orthorhombic Cl₄K₂Pb (space group Pbam) | r2SCAN+rVV10 | theoretical direct band gap 4.08 eV | theoretical SOC-corrected band gap 3.19 eV
Sr2WN3 (space group P-1) | r2SCAN | theoretical direct band gap 1.19 eV | theoretical SOC-corrected band gap 1.16 eV
orthorhombic Cu₂FO₂Sc (space group Pnna), spin-unpolarized | r2SCAN | theoretical direct band gap 1.70 eV
orthorhombic GeK₂S₅Zr (space group Cmc2₁) | HSE06 | theoretical direct band gap 1.78 eV | theoretical SOC-corrected band gap 1.78 eV
cubic Eu₂H₆Os (space group Fm3̄m) | HSE06 | theoretical direct band gap 2.12 eV
monoclinic FO₂Ta (space group Cc) | HSE06 | theoretical direct band gap 4.32 eV | theoretical SOC-corrected band gap 4.20 eV | theoretical minimum direct band gap with spin-orbit coupling 4.20 eV; vs experimental value: FO2Ta (Pm-3m): optical gap 4.1 eV (powder, diffuse reflectance); FO2Ta (perovskite-type with empty A site, Pm-3m): band gap 4.1 eV (powder, diffuse reflectance)
monoclinic O₆Pm₂Se (space group P2₁/c) | HSE06 (remark: 4f levels left out) | theoretical direct band gap 5.04 eV | theoretical SOC-corrected band gap 4.82 eV
monoclinic GeIn₂Li₂Se₆ (space group Cc) | r2SCANh | theoretical direct band gap 2.25 eV; vs experimental value: band gap 2.3 eV
monoclinic Ba₄Co₃O₁₂Y (space group Cm) | HSE06 | theoretical direct band gap 1.73 eV
monoclinic Ge₂Na₃Te₆U (space group C2/m) | HSE06 | theoretical direct band gap 1.00 eV
monoclinic O₈RhTc₂ (space group C2/m) | HSE06 | theoretical direct band gap 0.32 eV
LiCaAlH6 (space group P-31c) | HSE06 | theoretical direct band gap 4.06 eV | theoretical SOC-corrected band gap 3.91 eV